Simulation summary

r2SCAN+U+rVV10 run on PtNiF2 (#166) finished: V/N = 14.3 A^3/atom
PBE0-1/3 run on ordered ZnS0.5Te0.5 (#156) finished: V/N = 24.2 A^3/atom
r2SCAN+SOC run on chalcopyrite AlAgTe2, uniaxial strain ε = +0.8% along [110] finished: V/N = 30.8 A^3/atom; vs experimental value: unstrained AlAgTe2 (I-42d): volume 29.31 Å³/atom (diffraction)
DFT (LDA) run on KAgC2 (P4/mmm) finished: V/N = 21.9 A^3/atom
DFT-r2SCAN run on Zr11Ge5O32 (P-4) finished: V/N = 10.9 A^3/atom
DFT (LDA) run on PF5 (#194) finished: V/N = 11.6 A^3/atom
r2SCAN+rVV10 run on In4TeSe2 (#58) finished: V/N = 29.2 A^3/atom
DFT (LDA) run on Cl (#64) finished: V/N = 20.5 A^3/atom; vs experimental value: volume 29.05 Å³/atom (diffraction)
DFT-r2SCAN run on AgHg2InSe2S2 (P1) finished: V/N = 27.0 A^3/atom
DFT-PBEsol run on ZnMg2Te3 (#9) finished: V/N = 31.5 A^3/atom
DFT-r2SCAN run on Nb2Ta4C3 (#157) finished: V/N = 13.9 A^3/atom
DFT-r2SCAN run on Sn3Ag8 (#12) finished: V/N = 19.1 A^3/atom
optB88-vdW run on calcite-type GaBO3 (R-3c) finished: V/N = 8.8 A^3/atom; vs experimental value: volume 8.53 Å³/atom (100 K, diffraction)
rVV10 run on Bi2Sb2S2TeSe3 (Cm) finished: V/N = 29.2 A^3/atom
r2SCAN-L run on Cu3FeSi6N6 (#162) finished: V/N = 19.8 A^3/atom
DFT-r2SCAN run on MgYB4 (#55) finished: V/N = 10.8 A^3/atom
DFT-r2SCAN run on Rb2Ge2O3 (#199) finished: V/N = 20.3 A^3/atom
DFT-r2SCAN run on Pb3Cs4F10 (#139) finished: V/N = 23.5 A^3/atom
DFT-r2SCAN run on IrLuGe (#62) finished: V/N = 17.8 A^3/atom; vs experimental value: volume 17.65 Å³/atom (diffraction)
bond-order (force field) run on ordered CdSe0.6Te0.4 (#44), +0.8% equibiaxial strain in (010) finished: V/N = 30.2 A^3/atom
r2SCAN+rVV10 run on In2MgGeN4 (#31) finished: V/N = 13.5 A^3/atom
PET-MAD-S 1.6 (machine-learned potential) run on TiGe2 (#62) finished: V/N = 16.3 A^3/atom; vs experimental value: TiGe2 (Fddd): volume 15.97 Å³/atom (diffraction)
DFT-r2SCAN run on NiRh2Cs2S4 (#67), -1.6% equibiaxial strain in (001) finished: V/N = 24.8 A^3/atom
DFT-PBEsol run on Ni2Al3 (#71) finished: V/N = 13.0 A^3/atom